DFT results

Crystal	Symmetry	Theory	Remark	Formation energy [eV/atom]	observed
ordered Ga0.5Al0.5IBr	Fmm2, orthorhombic	r²SCAN+D4	-	-0.82	-
CaZn2Al2	I4/mmm	r²SCAN	-	-0.34	-
Na2Sr(O2)2	I-42d	r²SCAN	-	-1.51	-
anatase-type SnO2	I41/amd	rSCAN	doubtful: it includes the strain energy of another functional's geometry	-1.89	SnO2 (tetragonal, P42/mnm): formation enthalpy = -580.7 kJ/mol (298 K)
PON	Ima2	HSE	-	-1.19	PON (alloy, I-42d): formation enthalpy = -371.7 kJ/mol (298 K, high-temperature solution calorimetry in sodium molybdate melt)
Ba3Ti2GeO9	C2, monoclinic	r²SCAN	-	-3.06	-
Ta2TcFe	Fm-3m	GGA-PBE	-	-0.29	-
potassium dichloroiodate(I)	R-3m, rhombohedral	r²SCAN	-	-1.20	-
tetragonal calcium titanium oxide	-	rSCAN	doubtful: it includes the strain energy of another functional's geometry	-3.47	CaTiO3 (Pnma): formation enthalpy = -1658.5 kJ/mol (298 K)
ordered In0.5Al0.5F2	Ama2, orthorhombic	GGA-PBE	-	-2.85	-
LiNiGa2	Fm-3m	GGA-PBE	-	-0.38	-
NaGdHgO3	P21/m	r²SCAN	-	-2.13	-
Tl2BaTe2	R-3m	r²SCAN+rVV10	-	-0.96	-
Ba3CuNiO5	Pmmn, orthorhombic	r²SCAN+U	-	-2.16	-
Ca3Y5P4	R-3m	r²SCAN	-	-1.23	-
K3FeO3	C2/m, monoclinic	GGA-PBE	-	-1.39	-